{"formula": "zinc-blende gallium phosphide", "sg": "F-43m, cubic", "case": "Mg atom occupying a Ga lattice site neighboring a S atom occupying a P lattice site", "xc": "HSE06", "remark": "shallow levels aren't counted", "only stable charge [e]": 0}
{"formula": "Ir4Rh", "sg": "I4/m, tetragonal", "xc": "r²SCAN", "elastic constant (C16) [GPa]": -39.3}
{"formula": "Al6GaP7", "sg": "R3m, rhombohedral", "xc": "r²SCAN", "mean electron effective mass [m_e]": 0.33}
{"formula": "TaLiNaCsS4", "sg": "I-4, tetragonal", "xc": "r²SCAN", "volume [Å³/atom]": 28}
{"formula": "Be4ScC2N", "sg": "P21/m, monoclinic", "xc": "r²SCAN", "density [g/cm³]": 3.12, "energy above competing phases [meV/atom]": 47, "cohesive energy [eV/atom]": 5.62}
{"formula": "EuAg", "sg": "Pnma", "xc": "r²SCAN", "log moment slope with log volume": 0.00, "hydrostatic bulk modulus [GPa]": 35.4}
{"formula": "CdHgBr4", "sg": "P-4m2, tetragonal", "xc": "r²SCAN+rVV10", "formation energy [eV/atom]": -0.7}
{"formula": "MnMg5Cl12", "sg": "C2/m, monoclinic", "xc": "r²SCAN+U+rVV10", "mean Bader basin volume (Mg) [Å³]": 5.4, "mean Bader basin volume (Mn) [Å³]": 11.1, "mean Bader basin volume (Cl) [Å³]": 30.1}
{"formula": "Ga4CN2O", "sg": "I-42m, tetragonal", "xc": "PBEsol", "static dielectric constant": 12}
{"formula": "Ga8Ag3Ho3", "sg": "Immm, orthorhombic", "xc": "r²SCAN", "absorption of a small sphere in water (400 to 700 nm) [μm²/μm³]": 10, "absorption of a small sphere in water (700 to 1350 nm) [μm²/μm³]": 3.6}
{"formula": "amorphous germanium-arsenic-sulfur (18 at.% Ge, 32 at.% As and 50 at.% S)", "xc": "r²SCAN+rVV10", "remark": "a learned potential made the glass", "electronic dielectric constant": 6.26, "static dielectric constant": 8.56}
{"formula": "Ga8Cu3Pt2", "sg": "Cmmm, orthorhombic", "xc": "r²SCAN", "states at the Fermi level [per eV per atom]": 0.30}
{"formula": "Sn3Ga5Ba2", "sg": "P-4m2, tetragonal", "xc": "r²SCAN", "states at the Fermi level per eV per atom of its element (Ba 5d)": 0.24, "states at the Fermi level per eV per atom of its element (Ga 4s)": 0.071, "states at the Fermi level per eV per atom of its element (Ga 4p)": 0.23, "states at the Fermi level per eV per atom of its element (Sn 5s)": 0.063, "states at the Fermi level per eV per atom of its element (Sn 5p)": 0.22}
{"formula": "C15 Co2Zr(100) slab", "sg": "Fd-3m, cubic", "case": "outermost layer a half layer of Zr, subsurface 2 Co", "xc": "r²SCAN", "surface energy [J/m2]": 2.4}
{"formula": "MgPd5In2", "sg": "I4/mmm", "xc": "r²SCAN", "states at the Fermi level per eV per atom of its element (Pd 4d)": 0.23, "states at the Fermi level per eV per atom of its element (In 5s)": 0.072, "states at the Fermi level per eV per atom of its element (In 5p)": 0.34}
{"formula": "Pu3NpK4O12", "sg": "C2/m, monoclinic", "xc": "r²SCAN", "sizes of spin moments (with spin-orbit coupling, Np) [μB]": 0.88, "net spin moment (with spin-orbit coupling) [μB per formula unit]": 8.53}
{"formula": "V2TiCrO6", "sg": "R3, rhombohedral", "xc": "r²SCAN+U", "elastic constant (C11) [GPa]": 340, "elastic constant (C12) [GPa]": 156, "elastic constant (C13) [GPa]": 158, "elastic constant (C33) [GPa]": 324, "elastic constant (C44) [GPa]": 91.4, "elastic constant (C14) [GPa]": -6.5}
{"formula": "V6O13", "sg": "Fmmm", "case": "(115) surface, ending in 5 O over V", "xc": "r²SCAN", "surface energy [J/m2]": 1.2}
{"formula": "tetragonal bismuth oxychloride", "sg": "P4/nmm, tetragonal", "xc": "r²SCAN+rVV10", "shear modulus [GPa]": 34.2, "Young's modulus [GPa]": 86.6, "Poisson ratio": 0.26, "density [g/cm³]": 7.76, "hydrostatic bulk modulus [GPa]": 51.2, "universal anisotropy index": 1.4, "measured": "density = 7.76 g/cm³ (bismoclite, calculated from unit cell, X-ray density); BiOCl (P4/nmm): bulk modulus = 54 GPa (nanostructure, high-pressure X-ray diffraction)"}
{"formula": "Cr7Se8", "sg": "C2/m, monoclinic", "xc": "r²SCAN", "formation energy [eV/atom]": -0.8}
{"formula": "Y8InSe4", "sg": "I4/m", "xc": "r²SCAN+rVV10", "interband ε2 (3 eV)": 7.0, "interband ε2 (5 eV)": 5.6}
{"formula": "TaBa2Li3N4", "sg": "C2/c, monoclinic", "xc": "r²SCAN", "volume [Å³/atom]": 15}
{"formula": "ZnBa2N", "sg": "Pnma, orthorhombic", "xc": "r²SCAN+rVV10", "permittivity at 633 nm (ε1)": 3.6, "permittivity at 633 nm (ε2)": 6.6}
{"formula": "Zn2Ba2As2O", "sg": "P63/mmc, hexagonal", "xc": "r²SCAN", "mean Bader basin volume (Ba) [Å³]": 25.9, "mean Bader basin volume (Zn) [Å³]": 15.5, "mean Bader basin volume (As) [Å³]": 33.3, "mean Bader basin volume (O) [Å³]": 13.6}
{"formula": "Pd4Ni2P3", "sg": "Amm2, orthorhombic", "xc": "r²SCAN", "interband ε2 (3 eV)": 11, "interband ε2 (5 eV)": 7.8}
{"formula": "AuVTi2", "sg": "Ama2, orthorhombic", "xc": "r²SCAN", "mean Bader basin volume (Ti) [Å³]": 11.8, "mean Bader basin volume (V) [Å³]": 14.2, "mean Bader basin volume (Au) [Å³]": 26.0}
{"formula": "La2Cu4Zn3Al", "sg": "P-4m2", "xc": "r²SCAN", "resistivity times mean free path along worst axis [×10⁻¹⁶ Ω m²]": 26.3}
{"formula": "WSiP3", "sg": "R3m, rhombohedral", "xc": "rev-vdW-DF2", "density [g/cm³]": 6.19, "energy above competing phases [meV/atom]": 185, "states at Fermi level [per eV per atom]": 0.48}
{"formula": "Th7Te12", "sg": "P-6, hexagonal", "xc": "r²SCAN+rVV10", "elastic constant (C11) [GPa]": 114, "elastic constant (C12) [GPa]": 47.7, "elastic constant (C13) [GPa]": 62.4, "elastic constant (C33) [GPa]": 103, "elastic constant (C44) [GPa]": 45.6}
{"formula": "HfTa2", "sg": "P63/mmc", "xc": "r²SCAN", "theoretical band gap with spin-orbit coupling [eV]": 0.00}
{"formula": "Zn4MgS4Te", "sg": "R3m, rhombohedral", "xc": "MACE-MPA-0 (machine-learned potential)", "lowest optical phonon at the zone centre (negative if imaginary) [cm⁻¹]": 31.96}
{"formula": "OsMg2H4", "sg": "Cmcm, orthorhombic", "xc": "r²SCAN", "cohesive energy with spin-orbit coupling [eV/atom]": 3.29}